{"compound": "B-beta caesium tin iodide", "method": "r2SCAN+rVV10", "calculated band gap [eV]": 0.48}
{"compound": "NpCaCsCl6", "space_group": "P-31c", "method": "DFT-HSE06", "calculated band gap [eV]": 3.93}
{"compound": "CrSc2Tl3Se6", "space_group": "C2/m", "method": "DFT-HSE06", "calculated band gap [eV]": 0.59}
{"compound": "β-trilithium tantalate", "space_group": "C2/c", "system": "-1% [001] uniaxial strain", "method": "DFT-r2SCAN", "calculated band gap [eV]": 5.10, "experimental value": "unstrained Li3TaO4 (C2/c): smallest direct gap = 4.85 eV (diffuse reflectance)"}
{"compound": "C3H5LiO4", "space_group": "P21/c", "method": "r2SCAN+rVV10", "calculated band gap [eV]": 5.51}
{"compound": "TcSi23O48", "space_group": "P1", "method": "DFT-HSE06", "calculated band gap [eV]": 2.85}
{"compound": "AuK5PoO2", "space_group": "P4/mmm", "method": "DFT-HSE06", "calculated band gap [eV]": 2.28}
{"compound": "K2Rb3CsAs2", "space_group": "P3m1", "method": "DFT-HSE06", "calculated band gap [eV]": 0.56}